Calculated properties

When Ca₃Mg intermetallic (P6₃/mmc, hexagonal) is calculated with DFT-r2SCAN, the net magnetic moment μ is 0.05 μB/atom.

We ran BLYP on Co₂FeGa intermetallic (P4/mmm, tetragonal) (at the lattice parameters of Co₂FeAl) and found that its net magnetic moment μ is 1.23 μB/atom. As measured, unstrained Co2FeGa (Fm-3m) has a saturation moment per atom of 1.292 μB.

We ran HSEsol on Ba₂SbCl (R-3m, rhombohedral) and found that its net magnetic moment μ is 0.00 μB/atom.

We ran DFT-r2SCAN on BaGeO₃ (P6₃/mmc, hexagonal) and found that its net magnetic moment μ is 0.00 μB/atom.

We ran DFT-r2SCAN on MnCoIr₂ intermetallic (P4/mmm, tetragonal) and found that its net magnetic moment μ is 0.25 μB/atom.

We ran AM05+SOC on PdNi₂In intermetallic (P4/mmm, tetragonal) and found that its net magnetic moment μ is 0.15 μB/atom.

When CrTaSe₅ (chromium tantalum selenide) (P2₁/m, monoclinic) is calculated with r2SCAN+rVV10, the net magnetic moment μ is 0.41 μB/atom.

We ran DFT-r2SCAN on DyMg₂Cr₃S₈ (dysprosium magnesium chromium sulfide) (R-3m, rhombohedral) (remark: 4f moments left out) and found that its net magnetic moment μ is 0.00 μB/atom.